Simulation summary

As4Si2Sr3 in C2/c, monoclinic; r2SCAN+rVV10; Bader partial charge averaged over Sr sites 1.45 e; Bader partial charge averaged over Si sites 0.92 e; Bader partial charge averaged over As sites -1.55 e
Ca2NiSi3 in Fmmm, orthorhombic; r²SCAN; shear modulus G 52 GPa; tensile modulus 127 GPa
ordered In0.125Ga0.875Se0.5S0.5 in Pm, monoclinic, neutral vacant sulfur site (site 2 of 4), cell size N_atoms = 32; r2SCAN+D3(BJ); average outward relaxation of the first-neighbor shell around the defect -0.142 Å; maximum host-atom displacement 0.344 Å
GeS (germanium monosulfide) in Cmcm, orthorhombic; r2SCAN+D4; shear modulus G 19 GPa; tensile modulus 46 GPa
Cl6PdS2 in P-1, triclinic; r2SCAN+rVV10; S–Cl nearest-neighbor distance 2.02 Å; Pd–S nearest-neighbor distance 2.29 Å; Pd–Cl nearest-neighbor distance 2.32 Å
BaCa2P2 in P-3m1; AM05; V/N 30.4 Å³ per atom
NaBrO2·3H2O in P-1; r2SCAN+rVV10; mean Bader atomic volume of sodium 8.1 Å³; mean Bader atomic volume of hydrogen 1.8 Å³; mean Bader atomic volume of bromine 24.6 Å³; mean Bader atomic volume of oxygen 17.7 Å³
Amm2 BaTiO3(010) on P63/mmc InGaO3(11-20); r2SCAN+rVV10 with HSE06 band edges; valence band offset (BaTiO3 relative to InGaO3) 0.474 eV; conduction band offset (BaTiO3 relative to InGaO3) 0.692 eV
Ag8BaSe6 in R-3, rhombohedral; r2SCAN+rVV10; number of electrons in occupied 4d states per Ag atom 9.8; band center ε_4d − EF of occupied Ag states -3.83 eV; number of electrons in occupied 5p states per Ba atom 6.0; band center ε_5p − EF of occupied Ba states -12.44 eV; number of electrons in occupied 4p states per Se atom 4.8; band center ε_4p − EF of occupied Se states -2.24 eV
Ca5Pd6Y in Cmmm, orthorhombic; r²SCAN; Ca 3d partial density of states at the Fermi level per eV per Ca atom 0.19; Y 4d partial density of states at the Fermi level per eV per Y atom 0.38; Pd 4d partial density of states at the Fermi level per eV per Pd atom 0.089
BaGa2Ge2 in P-3m1, trigonal; r²SCAN; resistivity–mean free path product along the worst axis 83.1 ×10⁻¹⁶ Ω m²
amorphous Mo50Nb32Ni18; r²SCAN (remark: a learned potential made the glass; some cells are partly ordered); Kubo-Greenwood resistivity at 300 K 112 μΩ-cm
AlN (aluminum nitride) in P4_2/mnm, tetragonal, evaluated at temperature T = 300 K; r²SCAN; a-axis phonon thermal conductivity κph 210 W m⁻¹ K⁻¹; κ_lat (b axis) 210 W m⁻¹ K⁻¹; lattice thermal conductivity κl in the c direction 310 W m⁻¹ K⁻¹ [measured: AlN (P63mc): thermal conductivity 285 W/(m K) (295 K), thermal conductivity 180 W/(m K) (ceramic, sintered)]
Ce2FHTe2 in P-6m2, hexagonal; r²SCAN; V/N 23.0 Å³ per atom
La3Cu4Al4 in I-43m; r²SCAN; Cu quadrupolar coupling magnitude 4.04 MHz; highest ν_NQR(Cu) 2.02 MHz; main component Vzz of the EFG tensor at Al 0.59 ×10²¹ V/m²; EFG asymmetry parameter η at the Al site 0.00; Al quadrupolar coupling magnitude 2.10 MHz; highest ν_NQR(Al) 0.630 MHz
Al4CdP4Te in R3m, rhombohedral, lattice parameters set to CdAl4P4Se values; PBE0-1/3; calculated Eg^dir 2.978 eV
2H-silver indium oxide in P6_3/mmc, hexagonal, electron transport; r2SCAN+SOC (remark: The undoped crystal's own electrons and holes change the coefficient by 10 μV/K or more up to 10¹⁹ per cm³ at 900 K, and the second set's often at heavier doping and lower temperature too. Those values hang on the gap, and on giving electrons and holes the same relaxation time. r2SCAN usually makes a gap too narrow. HSE06 gives these bands a gap of 1.64 eV); thermopower at 600 K for a doping level of 1e+18 cm⁻³ -434 μV/K; thermopower at 600 K for a doping level of 1e+19 cm⁻³ -247 μV/K; thermopower at 600 K for a doping level of 1e+20 cm⁻³ -93 μV/K
Sc6IrZn5 in Cmmm; r²SCAN; stiffness coefficient c11 175 GPa; stiffness coefficient c12 29.3 GPa; stiffness coefficient c13 73.8 GPa; stiffness coefficient c22 182 GPa; stiffness coefficient c23 71.2 GPa; stiffness coefficient c33 132 GPa
N3Na4Tc in Cc, monoclinic; r²SCAN; ΔE_hull 7 meV per atom; crystal binding energy relative to isolated atoms 3.45 eV atom⁻¹; volumetric mass density 2.97 g cm⁻³
(NH4)2SrFe(CN)6 in P2_1/c, monoclinic; r2SCAN+rVV10; electron DOS effective mass 8.3 m_0; Nc at 300 K 6e+20 cm⁻³; spacing of the two lowest CBs 0.00 eV; hole mass 12 m_0; density of states effective mass of holes 13 m_0; valence band effective density of states Nv at 300 K 1.2e+21 cm⁻³
CFFrO3Pb in P-6m2, hexagonal; r2SCAN shifted to the HSE06 gap+SOC; direct absorption onset at α = 1 μm⁻¹ 4.33 eV; calculated energy difference ΔE (absorption onset minus band gap) 0.28 eV; direct absorption onset at α = 10 μm⁻¹ 4.61 eV; direct optical absorption coefficient α at λ = 589 nm 0.00 per μm; ideal solar conversion efficiency of a 0.5 micron thick PV cell without phonon-assisted absorption 0.0 %
Ag4EuMg2Sr5 in I4/mmm, tetragonal; SevenNet-l3i5 (machine-learned potential); formation enthalpy -0.20 eV atom⁻¹
sinoite (disilicon dinitride oxide), under uniaxial strain of -1.5% in the [001] direction; HSE06+BSE; binding energy of the lowest zero-momentum exciton 0.518 eV; 589 nm refractive index with excitonic contributions included 1.870 [measured: unstrained Si2N2O (sinoite, Cmc21): refractive index 1.855 (at 589 nm, greatest principal value)]
As2GaIn2P in Imm2, orthorhombic; LDA (remark: doubtful: it includes the strain energy of another functional's geometry); formation enthalpy -0.24 eV atom⁻¹